DFT results

Q: What does r²SCAN+rVV10 give for In2Ge3Sb2 (Pm) (spin-unpolarized)?
A: The volume is 29.6 Å3/atom.

Q: What does DFT-PBEsol give for Ca2Zn3Se5 (R3m)?
A: The volume is 26.5 Å3/atom.

Task: estimate the DFT-HSE06 result for Y2Zr2S7 (C2/m).
Answer: volume 28.5 Å3/atom

Q: What does DFT-r2SCAN give for Sc2CuAgO4 (C2/m)?
A: The volume is 13.3 Å3/atom.

Task: estimate the HSEsol result for ThZrO4 (P21).
Answer: volume 12.8 Å3/atom

Task: estimate the r²SCAN+U result for sursassite Mn2Al3Si3O11(OH)3.
Answer: volume 9.1 Å3/atom
Experiment gives it a volume of 9.33 Å³/atom (diffraction).

Task: estimate the r²SCAN+rVV10 result for K2Pd2USe4 (C2/m).
Answer: volume 24.7 Å3/atom

Task: estimate the DFT-r2SCAN result for InAl2B28 (P1).
Answer: volume 8.0 Å3/atom

Task: estimate the DFT-r2SCAN result for Zr3Fe4As4 (Pm).
Answer: volume 16.9 Å3/atom

Q: What does DFT-PBEsol give for Pd2Si (palladium silicide) (R-3m)?
A: The volume is 14.5 Å3/atom.
In experiments on Pd2Si (P-62m), the volume is 13.94 Å³/atom (diffraction).

Q: What does DFT-r2SCAN give for LaScAu (P4/nmm)?
A: The volume is 26.5 Å3/atom.

Q: What does PET-OMAD-S (machine-learned potential) give for OsGa2 (I4/mmm)?
A: The volume is 14.0 Å3/atom.